Calculated properties

formula; space group; case; observed; functional; remark; result
Zr4CN; Cmmm, #65; ε_biax = +2% in the (010) plane, all other strains zero; -; hybrid DFT (HSE06); -; lowest zone-centre optic mode frequency (negative when imaginary) 78.96 1/cm
CaC2-type SrC2; -; -; -; HSE06+BSE; -; "binding energy E_b of the lowest-energy direct exciton 0.758 eV; refractive index at 589 nm including excitonic effects 2.021"
Rb2MnCl4F2; I4/mmm; -; -; r²SCAN+U+rVV10; -; "principal component of the electric field gradient at the rubidium site -1.89 ×10²¹ V/m²; (V_xx − V_yy)/V_zz at the Rb site 0.00; magnitude of the Rb quadrupole coupling constant 6.10 MHz; highest pure quadrupole resonance frequency of rubidium 3.05 MHz; principal component of the electric field gradient at the manganese site -4.94 ×10²¹ V/m²; (V_xx − V_yy)/V_zz at the Mn site 0.00"
Co6Ga5Ge; Cmmm; -; -; DFT (r2SCAN); -; "stiffness coefficient c44 109 GPa; stiffness coefficient c55 109 GPa; stiffness coefficient c66 70.0 GPa"
NbCo3S4; P-43m, #215; -; -; DFT (r2SCAN); "not the ground state; doubtful: the cells may be in different spin or electronic states, so their differences needn't come from the stated change"; lowest zone-centre optic mode frequency (negative when imaginary) -625.2 1/cm
Mg6In2N; P4/mmm; -; -; DFT (r2SCAN); -; "number of electrons in occupied 5s states per In atom 1.7; indium 5s band centre (filled states only, Fermi level at zero) -5.81 eV; number of electrons in occupied 5p states per In atom 3.5; indium 5p band centre (filled states only, Fermi level at zero) -2.44 eV; number of electrons in occupied 2p states per N atom 5.0; nitrogen 2p band centre (filled states only, Fermi level at zero) -3.90 eV"
Cs3Np2OCl10; C2/m, #12; -; -; r²SCAN+U; -; "distance to the convex hull 13 meV atom⁻¹; D_calc 3.70 g/cm³"
Ba2TiGe2O8; Cmm2, #35; -; -; r²SCAN+rVV10; -; ΔH_f -2.74 eV per atom
Sr6N2Te3; I4/mmm, #139; -; -; hybrid DFT (HSE06); -; calculated energy band gap 1.63 eV
Cu2HgSiTeS3; Cm, #8; -; -; DFT (r2SCAN); -; "u_rms(Cu) along a at 298 K 0.132 Å; rms displacement of Cu along c at 298 K 0.135 Å; u_rms(Hg) along a at 298 K 0.120 Å; rms displacement of Hg along c at 298 K 0.141 Å"
bixbyite Dy2O3(110) deposited on t-HfO2(100); -; -; -; r²SCAN+rVV10; -; "interfacial work of separation 3.25 J m⁻²; shortest nearest-neighbour distance across the interface 2.08 Å; interface dipole potential -1.21 eV"
Ti3InH; Pm-3m, #221; -; -; DFT (r2SCAN); -; "interband imaginary permittivity ε″ at 3 eV 13; interband imaginary permittivity ε″ at 5 eV 9.5"
(100)-oriented Ti3O3N2 surface; Cmcm, #63; terminated by Ti3O3N2 over Ti3O3N2; -; DFT (r2SCAN); -; "outward shift δz of outer Ti atoms with respect to mid-slab -0.13 Å; outward shift δz of outer N atoms with respect to mid-slab 0.01 Å"
Ag10Si4O13; P-1, #2; B_{Si} defect, Wyckoff position 2i (0.22, 0.58, 0.75), chemical potentials set by the decomposition products; -; r²SCAN with HSE06 band edges; further charges may be stable; "defect formation energy of the +1 charge state for E_F at the valence band edge 1.44 eV; defect formation energy of the 0 charge state for E_F at the valence band edge 0.62 eV; defect formation energy of the -1 charge state for E_F at the valence band edge 1.39 eV"
Li5Pt2H9; I4/mcm, #140; -; -; DFT (r2SCAN); -; "Pugh's ductility index (B/G) 2.21; longitudinal sound velocity 3.60 km/s; sound velocity v_T (shear mode) 1.91 km/s; Debye sound velocity v_D 2.14 km/s; Debye temperature (Θ_D) 304 K; theoretical minimum κ_L 0.94 W/m·K"
CoNi9Rh2; P4/mmm; -; -; DFT (r2SCAN); -; "mean Co Bader volume 10.4 Å3; mean Ni Bader volume 10.6 Å3; mean Rh Bader volume 14.5 Å3"
Bi2In4S9; P-3c1, #165; self-trapped hole (STH); -; DFT (r2SCAN); no self-trapped carrier was found; E_trap 0.00 eV
full-Heusler Co2MnAl; -; calculated at 600 K; -; DFT (r2SCAN); -; "50% quantile of the κ_L-weighted phonon frequency distribution 142 1/cm; 90% quantile of the κ_L-weighted phonon frequency distribution 225 1/cm"
MgIr2CoC; P4/mmm, #123; -; -; SevenNet-l3i5 (machine-learned potential); -; "elastic stiffness coefficient c44 41.13 GPa; Voigt-Reuss-Hill Poisson ratio ν_VRH 0.390; polycrystalline longitudinal elastic wave velocity v_l 4.819 km/s; polycrystalline shear wave velocity 2.047 km/s; θ_D from the mean sound velocity 294.8 K"
Cr2GaC; P63/mmc, #194; Ba in dilute solid solution; -; DFT (r2SCAN); it replaces Cr; "solution energy E_sol at solute saturation 4.38 eV; volume change of the host lattice 22.8 Å³ per solute atom"
(010)-oriented Bi6Cr2O15 surface; Ccc2, #37; terminated by O over Bi, from the bulk band edges; -; hybrid DFT (HSE06); -; E_vac − E_VBM 7.08 eV
Mo3WIr2Ni2; Fmm2, #42; -; -; DFT (PBEsol); -; "DOS near E_F (about ±0.4 eV) 0.747 states/eV per atom; Voigt–Reuss–Hill shear modulus 143.4 GPa; Hill-averaged Young's modulus 372.0 GPa; maximum zone-centre vibrational frequency of the computational cell 253.3 1/cm; ΔE_mix vs. Pmmm Mo2IrNi and Pmmm W2IrNi -2.238 meV atom⁻¹; Voigt-Reuss-Hill Poisson ratio ν_VRH 0.297"
Ti33Ge2Si13; I422, #97; -; -; DFT (r2SCAN); -; magnetic moment 0.00 μB per atom
La3IrAg; P-1; -; -; DFT (r2SCAN); -; "principal component of the electric field gradient at the silver site 4.56 ×10²¹ V/m²; (V_xx − V_yy)/V_zz at the Ag site 0.67"
TaCo; Pnma; -; -; DFT (r2SCAN); -; "interband imaginary permittivity ε″ at 3 eV 23; interband imaginary permittivity ε″ at 5 eV 15"
CaCuB; P-6m2, #187; -; -; HISS; doubtful; average v_F 6.647 10⁵ m/s
C14H10N2; P21/c; -; volume = 9.51 Å³/atom (296 K, diffraction); HSE06+D3(BJ); -; volume 9.1 Å³/atom
Hf3Mo3As2P; P-62m, #189; -; -; DFT (r2SCAN); -; "lightness in the CIE L*a*b* color space 76; CIELAB a* (+ red, − green) -2; yellowness (b*) -2; chroma (C*_ab) 3"
ScNiSi2; Cmcm, #63; -; -; DFT (r2SCAN); -; bulk modulus K 142 GPa
Cu8Au4Ga; Pmm2, #25; -; -; DFT (r2SCAN); -; "unscreened plasma frequency 5.60 eV; rms Fermi velocity ⟨v_F²⟩^(1/2) 8.20 ×10⁵ m/s; ρ·λ 14.1 ×10⁻¹⁶ Ω m²; lowest free-carrier plasma energy 4.99 eV; Drude plasma energy (maximum over directions) 6.21 eV; ρλ product along the best axis 11.7 ×10⁻¹⁶ Ω m²"
BaZrO3; I4/mcm; (001) surface, ending in BaO over ZrO2, from the bulk band edges; -; hybrid DFT (HSE06); -; surface EA -0.08 eV
KLaIn2Br6; R3, #146; -; -; r²SCAN+rVV10; -; "distance to the convex hull 81 meV atom⁻¹; cohesive energy per atom 3.48 eV per atom; D_calc 3.92 g/cm³"